At the BEEF-vdW level, full-Heusler Mn2CrAl shows a largest atomic moment of 1.17 μB, a magnetisation of 0.25 T and a size of the spin polarisation at Fermi level of 92 %.
At the r2SCAN meta-GGA level, tetragonal EuFe2Ge2 (europium iron germanide) (I4/mmm) shows a largest atomic moment of 6.69 μB, a magnetisation of 0.17 T, a size of the spin polarisation at Fermi level of 50 % and a lead of parallel spins over the best other order of -4.5 meV per magnetic atom.
At the r2SCAN meta-GGA level, L12 Mn3Rh shows a largest atomic moment of 3.86 μB, a magnetisation of 0.80 T, a size of the spin polarisation at Fermi level of 53 % and a lead of parallel spins over the best other order of -336 meV per magnetic atom. As measured, Mn3Rh (Pm-3m) has an ordered moment of 3.6 μB (for Mn, 77 K, neutron powder diffraction).
According to DFT (PBE), trirutile Cr2MoO6 has a largest atomic moment of 2.13 μB, a magnetisation of 0.00 T and a lead of parallel spins over the best other order of -47 meV per magnetic atom.
At the DFT (PBE) level, α″-Fe8N shows a largest atomic moment of 2.85 μB, a magnetisation of 2.23 T, a size of the spin polarisation at Fermi level of 6 % and a lead of parallel spins over the best other order of 100 meV per magnetic atom. Experiment gives Fe8N (I4/mmm) an ordered moment of 2.8 μB (α'', powder, for Fe, 298 K, average over Fe sites, approximate, neutron diffraction) and a saturation magnetisation of 2.3 T (α'', 4.2 K).
At the r2SCAN meta-GGA level, orthorhombic W4MnB5 (tungsten manganese boride) (Cmcm) (remark: the magnetic order is undecided) shows a largest atomic moment of 2.69 μB, a magnetisation of 0.00 T, a size of the spin polarisation at Fermi level of 0.0 % and a lead of parallel spins over the best other order of -1 meV per magnetic atom.
At the r2SCAN+U level, orthorhombic KMnO2 (potassium manganese oxide) (Pmmn) shows a largest atomic moment of 3.32 μB, a magnetisation of 0.00 T and a lead of parallel spins over the best other order of -53 meV per magnetic atom.
At the r2SCAN+U level, alpha-FeSO4 (Cmcm) shows a largest atomic moment of 3.46 μB, a magnetisation of 0.00 T and a lead of parallel spins over the best other order of -6 meV per magnetic atom. Experiment gives it an ordered moment of 4.1 μB (orthorhombic, for Fe, 4.2 K).
According to DFT (PBE), triclinic CuFeF5 (copper iron fluoride) (P-1) has a largest atomic moment of 3.68 μB, a magnetisation of 0.00 T and a lead of parallel spins over the best other order of -5 meV per magnetic atom.
At the r2SCAN meta-GGA level, tetragonal CeOs2Si2 (cerium osmium silicide) (I4/mmm) shows a largest atomic moment of 0.80 μB, a magnetisation of 0.13 T, a size of the spin polarisation at Fermi level of 41 % and a lead of parallel spins over the best other order of 18 meV per magnetic atom.
According to r2SCAN+U+rVV10, NaMnTiBr6 (P312) (remark: the magnetic order is undecided) has a largest atomic moment of 4.55 μB, a magnetisation of 0.00 T and a lead of parallel spins over the best other order of 0.0 meV per magnetic atom.
At the DFT (PBEsol) level, tetragonal CeAsS (P4/nmm) (remark: the magnetic order is undecided) shows a largest atomic moment of 0.37 μB, a magnetisation of 0.00 T, a size of the spin polarisation at Fermi level of 0.0 % and a lead of parallel spins over the best other order of -2 meV per magnetic atom.
At the r2SCAN+rVV10 level, monoclinic Na2CrF4 (sodium chromium fluoride) (P21/c) shows a largest atomic moment of 3.06 μB, a magnetisation of 0.54 T and a lead of parallel spins over the best other order of 0.0 meV per magnetic atom.
According to r2SCAN meta-GGA, hexagonal Fe6Ga3As (iron gallium arsenide) (P-6m2) (remark: the magnetic order is undecided) has a largest atomic moment of 2.82 μB, a magnetisation of 0.00 T, a size of the spin polarisation at Fermi level of 0.0 % and a lead of parallel spins over the best other order of -1 meV per magnetic atom.
At the r2SCAN meta-GGA level, LuMn6GaSi5 (P4mm) shows a largest atomic moment of 2.97 μB, a magnetisation of 0.30 T and a size of the spin polarisation at Fermi level of 5 %.
At the r2SCAN+U level, Ti6O11 (C2/m) (remark: the magnetic order is undecided) shows a largest atomic moment of 0.36 μB, a magnetisation of 0.11 T, a size of the spin polarisation at Fermi level of 100 % and a lead of parallel spins over the best other order of 0.4 meV per magnetic atom.
At the r2SCAN meta-GGA level, Cu3Mg2O6 (P1) shows a largest atomic moment of 0.57 μB, a magnetisation of 0.00 T and a lead of parallel spins over the best other order of -11 meV per magnetic atom.
According to r2SCAN meta-GGA, monoclinic Na7Fe3O8 (sodium iron oxide) (C2) has a largest atomic moment of 3.54 μB, a magnetisation of 0.00 T and a lead of parallel spins over the best other order of -210 meV per magnetic atom.
At the PBE0 level, orthorhombic copper hydroxyfluoride (Cu(OH)F) (Pna21) shows a largest atomic moment of 0.78 μB, a magnetisation of 0.00 T and a lead of parallel spins over the best other order of -8 meV per magnetic atom.
According to DFT (PBE), hexagonal CePt2B (cerium platinum boride) (P6222) has a largest atomic moment of 0.74 μB, a magnetisation of 0.14 T, a size of the spin polarisation at Fermi level of 73 % and a lead of parallel spins over the best other order of 6 meV per magnetic atom.
At the DFT (PBE) level, rhombohedral MgNiMn2O6 (magnesium nickel manganese oxide) (R3) shows a largest atomic moment of 2.37 μB, a magnetisation of 0.48 T and a lead of parallel spins over the best other order of -130 meV per magnetic atom.
According to DFT (PBEsol), VSe2 (P-3m1) (remark: the magnetic order is undecided) has a largest atomic moment of 0.31 μB, a magnetisation of 0.00 T, a size of the spin polarisation at Fermi level of 0.0 % and a lead of parallel spins over the best other order of -2 meV per magnetic atom.
According to r2SCAN+rVV10, hexagonal TiTeI (P63mc) (remark: the magnetic order is undecided) has a largest atomic moment of 0.85 μB, a magnetisation of 0.13 T and a lead of parallel spins over the best other order of 0.0 meV per magnetic atom.
At the r2SCAN meta-GGA level, orthorhombic uranium monosilicide (USi) (Imma) shows a largest atomic moment of 1.05 μB, a magnetisation of 0.00 T, a size of the spin polarisation at Fermi level of 0.0 % and a lead of parallel spins over the best other order of -19 meV per magnetic atom.